First-principles data

Q: What does DFT-r2SCAN give for Ba6Ge (P-31m, no. 162)?
A: The V/N is 62.1 Å3/atom.

Task: estimate the r²SCAN+U result for ReCrK2O6 (R3, no. 146).
Answer: largest atom-resolved magnetic moment 2.39 Bohr magnetons, μ_0M_s 0.00 T and energy change from FM to the most stable non-FM ordering -8.5 meV per magnetic atom

Task: estimate the r²SCAN+rVV10 result for Rb2TlIn2 (I4/mmm).
Answer: energy relative to competing phases -14 meV atom⁻¹

Task: estimate the DFT-r2SCAN result for Al2YbGe2 (P-3m1, no. 164).
Answer: net magnetization 0.00 μ_B/atom

Task: estimate the DFT-HSE06 result for zinc blende gallium(III) nitride (F-43m, no. 216).
Answer: calculated minimum vertical gap between the valence and conduction bands 3.00 eV, mass per unit volume 6.11 g/cm³ and energy relative to competing phases 9 meV atom⁻¹
As measured, it has a band gap of 3.3 eV (zincblende, low temperature) and a density of 6.02 g/cm³ (zinc blende, 300 K, X-ray density).

Q: What does PBE+D3(BJ) give for a two-dimensional crystal of ZrSeTe (P-3m1, no. 164) (layer count 1)?
A: The cleavage energy is 0.48 J/m2.

Task: estimate the DFT-PBE result for TiGeC2 (P3m1, no. 156).
Answer: calculated direct gap Eg,dir 1.440 eV

Task: estimate the r²SCAN+rVV10 result for NaTlBr4 (I-42m).
Answer: V/N 35.0 Å3/atom

Task: estimate the DFT-r2SCAN result for KNO (C2/c, no. 15).
Answer: high-frequency dielectric constant 2.51, frequency of the lowest Γ-point optical mode 50 cm⁻¹ and highest optical phonon frequency for q → 0 including the nonanalytic term 1359 cm⁻¹

Q: What does DFT-r2SCAN give for Nb4B7 (P-6m2)?
A: The mass per unit volume is 6.85 g/cm³, the energy relative to competing phases is 25 meV atom⁻¹, the cohesive energy of the solid is 7.04 eV per atom and the total density of states (TDOS) at EF is 0.21 per eV per atom.

Task: estimate the DFT-r2SCAN result for NbBaKO4 (Pna2_1, no. 33).
Answer: calculated bandgap energy 4.87 eV

Q: What does DFT-r2SCAN give for AuRbTe (Pmma, no. 51)?
A: The εs is 9.2.

Task: estimate the HSE06@PBE result for a two-dimensional crystal of Hf2N2IBr (two monolayers in the same orientation, iodine above hafnium).
Answer: calculated direct gap Eg,dir 2.806 eV

Task: estimate the PBEsol+DMFT at 600 K with a fixed double counting result for In7Ni14Co (Amm2, no. 38) (double counting: fixed, kelvin: 600).
Answer: magnetic-ion contribution to the states at the poorer edge of the DMFT gap (0 if there is no gap or a wide band sets it) 0.0 %

Q: What does r²SCAN+U give for Fe3SiO5 (P-31m, no. 162)?
A: The net magnetization is 0.00 μ_B/atom.

Q: What does DFT-r2SCAN give for KTaO4H2 (P31m, no. 157)?
A: The net magnetization is 0.00 μ_B/atom.

Q: What does r²SCAN+rVV10 give for LiBeB3N4 (P63/mmc)?
A: The mass per unit volume is 2.12 g/cm³ and the cohesive energy of the solid is 6.09 eV per atom.

Q: What does DFT-r2SCAN give for nickel monoiodide (Fm-3m, no. 225)?
A: The V/N is 20.1 Å3/atom.

Task: estimate the r²SCAN+rVV10 result for RhAgRb2I6 (Fm-3m, no. 225).
Answer: net magnetization 0.00 μ_B/atom

Q: What does DFT-r2SCAN give for Pd2Hf (I4/mmm, no. 139)?
A: The mass per unit volume is 12.85 g/cm³, the energy relative to competing phases is 3 meV atom⁻¹ and the total density of states (TDOS) at EF is 0.58 per eV per atom.

Q: What does DFT-PBE give for TcFe2Si (I4/mmm, no. 139)?
A: The E_form is -0.12 eV per atom.

Q: What does GLLB-SC give for rock salt lead(II) telluride (Fm-3m, no. 225) (pressurized to 2 GPa)?
A: The calculated bandgap energy is 1.18 eV.
In the lab, PbTe (rock salt, Fm-3m) at ambient pressure shows a band gap of 0.19 eV (4 K, earlier experiment).

Q: What does DFT-r2SCAN give for In2MgLi (P4/mmm, no. 123) (wavelength: 225, thickness: 10)?
A: The CIE b* is -4, the metric chroma (C*) is 8, the flat-surface absorptance averaged over the solar spectrum is 19 %, the daylight transmittance at a film thickness of 10 nm is 29 %, the spectral bandwidth of optical hyperbolicity is 0.00 eV and the reflectivity difference ΔR between polarisations at λ = 225 nm is 3 points.

Q: What does AM05 give for the (100) surface of GeSi3 (C2/m, no. 12) (film thickness: 6.3 Å, termination: H)?
A: The surface ionisation energy is 4.67 eV.